Simulation summary

Y5CSe4 (I4/m) by r²SCAN+D3(BJ)-ATM -> volume 22 Å³/atom
ScAgSe2 (P-3m1), +2.25% biaxial strain in the (10-10) plane by mBEEF -> volume 23 Å³/atom
NaPu(PO4)2 (C2/m) by r2SCAN -> volume 14 Å³/atom
SrAuSi₃ (I4mm) by RPBE -> volume 20 Å³/atom
LiMg3PtAg3 (R-3m) by r²SCAN+rVV10 -> volume 16 Å³/atom
Cs₂Rb₃KTa₂O₈ (R3) by PBE0 -> volume 24 Å³/atom
MgBaSi (P4/nmm) by LDA -> volume 27 Å³/atom; vs experiment: volume 27.88 Å³/atom (diffraction)
Ba₂CuTeO₆ (C2/m) by r²SCAN+D4 -> volume 14 Å³/atom; vs experiment: Ba2CuTeO6 (I4/m): volume 13.50 Å³/atom (diffraction)
TiRh5 (Cmmm) by PBEsol -> volume 14 Å³/atom
Cs₃SrPu₂Br₉ (P3̄m1) by r²SCAN+rVV10 -> volume 41 Å³/atom
MoTe₂ (P6̄m2) by r²SCAN+rVV10 -> volume 27 Å³/atom; vs experiment: MoTe2 (P63/mmc): volume 24.96 Å³/atom (diffraction)
BaCuAg₂In (I4mm) by PBEsol -> volume 23 Å³/atom
Li6Zn3(BO3)4 (P-1) by r2SCAN -> volume 10 Å³/atom; vs experiment: volume 10.04 Å³/atom (296 K, diffraction)
C₁₀H₁₂N₂ (P2₁/c), at 0.5 GPa by r²SCAN+rVV10 -> volume 8 Å³/atom; vs experiment: C10H12N2 (P21/c) at ambient pressure: volume 9.28 Å³/atom (298 K, diffraction)
Y₃Zn₃Ga (Imm2) by r2SCAN -> volume 22 Å³/atom
NpCo2 (Fd-3m), +2.25% biaxial strain in the (001) plane by PBEsol -> volume 13 Å³/atom; vs experiment: unstrained NpCo2 (Fd-3m): volume 14.56 Å³/atom (diffraction)